DFT results

Calculations on CdF8Li2Np (#82) with r²SCAN yield a spacing between the uppermost valence band and the next one of like spin of 0.00 eV and an absolute energy difference between the majority- and minority-spin VBMs of 2.72 eV. Calculations on Ti6WFe5 (Immm) with r²SCAN yield a net magnetization of 0.26 Bohr magnetons per atom. With an estimate of Ce³⁺'s light (r²SCAN+U ΔSCF and a learned potential's force constants, scaled to measurement), we obtain for Y3GaO6 (Cmc21) an est. Ce(III) 5d-to-4f transition energy in emission of 2.56 eV. With r²SCAN, we obtain for CrO12Sc6 (#148) a G-modulus of 49.7 GPa, an E of 136 GPa, a lateral contraction ratio ν of 0.37, a calculated density of 4.10 g/cm³, a bulk modulus (K) of 179 GPa and a universal anisotropy factor AU of 6.1. Calculations on LiSe2Y (#166) with r²SCAN yield a first-neighbor distance r(Li–Se) of 2.85 angstrom and a first-neighbor distance r(Y–Se) of 2.86 angstrom. Calculations on Cs2AgInCl6 double perovskite (Fm-3m) with optB86b-vdW yield a V/N of 28.6 Å³ per atom. Measurements on Cs2AgInCl6 (Fm-3m) find a volume of 28.68 Å³/atom (213 K, diffraction). With r²SCAN, we obtain for Al7CaCu5 (#44) a width of the photon-energy range with hyperbolic dispersion of 0.00 eV and an average interband contribution to Im(ε) in the 800–2500 nm range of 40. With r²SCAN+rVV10 shifted to the HSE06 gap, we obtain for CeNa2Rb2Se4 (#12) a long-wavelength refractive index of 2.24, an optical dielectric constant of 5.04, a n at 589 nm of 2.91, a long-wavelength birefringence of 0.182, a birefringence (λ = 589 nm) of 0.756 and a photon energy at which the direct absorption coefficient reaches 1 μm⁻¹ of 2.04 eV. Calculations on CuGa2MnPt2Ti2 (#115) with r²SCAN yield a mean net atomic charge of Ti from Bader analysis of 1.43 e, a mean net atomic charge of Mn from Bader analysis of 0.30 e, a mean net atomic charge of Pt from Bader analysis of -1.67 e, a mean net atomic charge of Cu from Bader analysis of -0.25 e and a mean net atomic charge of Ga from Bader analysis of 0.22 e. Calculations on rock-salt CaO (Fm-3m) with GW (G₀W₀@r²SCAN) yield a calculated energy band gap of 6.45 eV. In the lab, CaO (Fm-3m) shows a band gap of 7.0 eV (NaCl type, approximate value). With strained cells' levels (r²SCAN, without spin-orbit coupling), we obtain for Cu2SiTe3 (#58) (temperature: 900, bands: hse06, carriers: holes, doping: 19) a deformation potential E_def of the valence band of 2.9 eV. Calculations on GdNi7O12 (#204) with r²SCAN+U yield an average Bader volume of Gd of 13.0 Å^3, an average Bader volume of Ni of 7.7 Å^3 and an average Bader volume of O of 10.0 Å^3. With r²SCAN+rVV10, we obtain for a-SiO2-TiO2 (molar ratio 95:5) (remark: a learned potential made the glass; the cells have voids) a mass density (ρ) of 2.24 g/cm³. Calculations on Ga4RhY (#51) with r²SCAN yield a real permittivity ε′ at 633 nm of 4.9 and an imaginary part of the dielectric constant at a wavelength of 633 nm of 34. With r²SCAN, we obtain for Ba2SrGa2Sn2 (Immm) an electric field gradient (EFG) Vzz at barium nuclei of 2.42 ×10²¹ V/m², a quadrupole asymmetry parameter for barium of 0.86, a magnitude of e²qQ/h at the Ba site of 13.8 MHz, a max. NQR freq. (Ba) of 7.71 MHz, an electric field gradient (EFG) Vzz at strontium nuclei of 0.61 ×10²¹ V/m² and a quadrupole asymmetry parameter for strontium of 0.81. Calculations on CrFe6V (#200) with r²SCAN yield a CIELAB lightness L* of 82, a CIELAB red-green coordinate a* of -1, a CIELAB b* of 6 and a metric chroma C*ab of 6. Calculations on the (012) facet of MnPd2 (#62) with r²SCAN yield a work function of 4.42 eV. With GGA-PBEsol, we obtain for CdCrIO6 (#163) (spins ferromagnetic) (remark: doubtful: differences from other cells or methods may come from unequal k-meshes, smearings or other settings) a maximum site-projected spin moment of 2.159 μ_B. With DFT-LDA, we obtain for L12 PbPt3 (#221) a softest optical mode frequency at q = 0 (negative if unstable) of 85.34 cm^-1. With r²SCAN+SOC, we obtain for Au2SnSb2 (R-3m) (-1.5% biaxial strain in the (0001) plane) a calculated energy band gap of 0.00 eV. Calculations on GaNi2Y6 (#71) with r²SCAN yield a DOS at EF of 0.87 per eV per atom. With GGA-PBEsol, we obtain for C4HfMoSi2 (#156) (+2% biaxial strain in the (0001) plane) (remark: without LO-TO splitting) a maximum zone-center phonon frequency (no LO-TO splitting) of 869 cm^-1. Calculations on Hf2TaSe4Te2 (P3m1) (+1% uniaxial strain along [1-100]) with HSEsol+SOC yield a calculated energy band gap of 0.00 eV. Calculations on the neutral V(Ta) defect (site 1 of 3) in CN3Nb2Ta6 (#10) (24-atom cell, from the pure elements) with GGA-PBEsol yield a formation energy of 4.48 eV. Calculations on Ni6Sc3Zn2 (#229) with r²SCAN yield a ΔHf of -0.46 eV/atom. Calculations on AsBr6Na3 (#14) with HSE yield a calculated Eg (direct) of 3.85 eV and a calculated band gap with SOC of 3.66 eV. With r²SCAN+U, we obtain for NiV3O8 (P1) a ΔHf of -2.15 eV/atom. With r²SCAN+rVV10 shifted to the HSE06 gap, we obtain for K3TlCe2S6 (C2/m) a calculated E_onset − Eg of 0.25 eV, a photon energy at which the direct absorption coefficient reaches 10 μm⁻¹ of 2.15 eV, a direct absorption coefficient at 589 nm of 8.2 per μm and an ideal solar conversion efficiency of a 0.5 micron thick PV cell without phonon-assisted absorption of 26.2 %. With r²SCAN, we obtain for Cs3RbSn2Zn2 (#6) a magnitude of e²qQ/h at the Zn site of 38.4 MHz and a max. NQR freq. (Zn) of 11.3 MHz. With GGA-PBEsol, we obtain for CaPZn (#12) (+1% uniaxial strain along [010]) a strain energy of 0.467 meV atom⁻¹ and a uniaxial tensile stress (negative in compression) of 0.717 GPa. Calculations on Bi2O6SrTe (#146) with r²SCAN yield an average on-site harmonic force constant for strontium of 110 N/m, an average on-site harmonic force constant for bismuth of 204 N/m, an average on-site harmonic force constant for tellurium of 432 N/m and an average on-site harmonic force constant for oxygen of 142 N/m. Calculations on γ-dinickel orthosilicate with r²SCAN+U yield an average linear coefficient of thermal expansion (CTE) at 100 K of 1.6 ppm/°C, an average linear coefficient of thermal expansion (CTE) at 200 K of 4.3 ppm/°C, an average linear coefficient of thermal expansion (CTE) at room temperature of 5.8 ppm/°C, an average linear coefficient of thermal expansion (CTE) at 400 K of 6.7 ppm/°C, an average linear coefficient of thermal expansion (CTE) at 500 K of 7.2 ppm/°C and an average linear coefficient of thermal expansion (CTE) at 700 K of 7.7 ppm/°C. As measured, Ni2SiO4 (Fd-3m) has a linear thermal expansion coefficient of 9.7 10⁻⁶/K (single crystal, 296 to 973 K, single-crystal X-ray diffraction).